Computed values

[a learned potential, at 300 K with vibrations, on a structure that the potential relaxed and DFT didn't] WRe4OsC3 [#186]: volume at 300 K with vibrations by a learned potential = 11.56 Å³ per atom
[MACE-MPA-0 (machine-learned potential)] BaLaZnNbO6 [P1], -3% uniaxial strain along [001], other dimensions held: energy relative to the unstrained cell = 9.143 meV/atom, uniaxial stress, positive in tension = -7.348 GPa
[DFT (r2SCAN)] Ca2AlGe [#38] (remark: metallic, and in good metals electrons carry most of the heat): bulk over shear modulus = 1.28, longitudinal sound speed = 5.72 km/s, transverse sound speed = 3.54 km/s, mean sound speed = 3.90 km/s, Debye temperature = 390 K, minimum lattice thermal conductivity = 0.80 W/(m K)
[r2SCAN+rVV10] Rb2LiSbCl6 [Fm-3m]: formation energy = -1.8 eV/atom
[DFT (r2SCAN)] Ca4IrAg [#15]: interband ε2 (0.5 eV) = 60, interband ε2 (0.75 eV) = 45, interband ε2 (1 eV) = 31, interband ε2 (1.25 eV) = 23, interband ε2 (1.5 eV) = 17, interband ε2 (2 eV) = 9.8
[SevenNet-0 (machine-learned potential)] Ga3Al2N4P [#8]: volume = 13 Å³/atom
[hybrid DFT (HSE06)] BeGeN2 [I-42d]: computed band gap = 4.5 eV [expt.: BeGeN2 (Pmc21): band gap 4.9 eV (powder, diffuse reflectance)]
[r2SCAN with spin–orbit coupling] NaAuSe2 [#14], conduction-band electrons (remark: The undoped crystal's own electrons and holes change the coefficient by 10 μV/K or more up to 10¹⁸ per cm³ at 900 K, and the second set's often at heavier doping and lower temperature too. Those values hang on the gap, and on giving electrons and holes the same relaxation time. r2SCAN usually makes a gap too narrow. HSE06 gives these bands a gap of 1.56 eV): highest power factor over relaxation time (300 K) = 21 ×10¹⁰ W/(m K² s), highest power factor over relaxation time (600 K) = 34 ×10¹⁰ W/(m K² s), highest power factor over relaxation time (900 K) = 38 ×10¹⁰ W/(m K² s)
[DFT (r2SCAN)] crystalline HfMoC2 deposited on HfSiO4, with 7 interfacial O atoms per nm² (remark: a learned potential made the glass): work function of the parted electrode = 5.192 eV
[r2SCAN+rVV10] Sr3Al2P4 [Pnnm], at 300 K: cubic forces at classical thermal displacements percent of harmonic = 18, four phonon percent of heat carrying phonons scattering = 4, tunnelling percent of conductivity = 3
[DFT (r2SCAN)] AuCu3-type TbTl3: shear modulus = 18.6 GPa, Young's modulus = 50.1 GPa, Poisson ratio = 0.35, density = 12.1 g/cm³, hydrostatic bulk modulus = 55.6 GPa, universal anisotropy index = 0.26
[r2SCAN with spin–orbit coupling] WFe14Ge [#65]: orbital moments (spins along b, Ge) = 0.004 μB, orbital moments (spins along c, Ge) = -0.001 μB
[DFT (r2SCAN)] CsKMoO4 [#11]: energy above hull = 35 meV/atom, cohesive energy = 4.90 eV/atom, density = 3.44 g/cm³
[DFT (r2SCAN)] Ti2Mn2Co2GeSi [P-4m2]: energy above hull = 147 meV/atom, cohesive energy = 4.66 eV/atom, density = 7.52 g/cm³
[r2SCAN with spin–orbit coupling] tetragonal NaBH4 [#137], holes: highest power factor over relaxation time (300 K) = 13 ×10¹⁰ W/(m K² s), highest power factor over relaxation time (600 K) = 33 ×10¹⁰ W/(m K² s), highest power factor over relaxation time (900 K) = 45 ×10¹⁰ W/(m K² s)
[r2SCAN+rVV10] Li2AgNpCl8 [#2]: volume = 25 Å³/atom
[DFT (r2SCAN)] Y2InC [#166]: states at the Fermi level = 0.56 per eV per atom
[r2SCAN+U] Cs2VO(P2O7) [#62]: electron density of states mass = 8.9 m_e, effective density of conduction states at 300 K = 6.7e+20 per cm³, distance to the next conduction band of its spin = 0.00 eV, distance to the conduction bottom of the other spin = 0.71 eV, hole mass = 12 m_e, hole density of states mass = 6.8 m_e
[hybrid DFT (HSE06)] ordered Ga0.25Al0.75N [#8], gallium 2p3/2 core state: binding energy from the valence band top = 1112.00 eV
[DFT (r2SCAN)] Po2Te [#123]: formation energy = 0.0 eV/atom
[AM05] TaCoGe [#129]: density of states within about 0.2 eV of the Fermi level = 0.444 states/eV per atom
[DFT (r2SCAN)] MnNi15Zn4 [#123]: magnetic moment = 0.5 μB/atom
[DFT (PBEsol)] CaLa2ZrO6 [#146] (remark: without LO-TO splitting): highest zone-center phonon = 640 cm-1
[DFT (r2SCAN)] Cd8S5Te3 [Cm], neutral S vacancy (site 4 of 5), 32-atom cell, from the pure elements: formation energy = 3.0 eV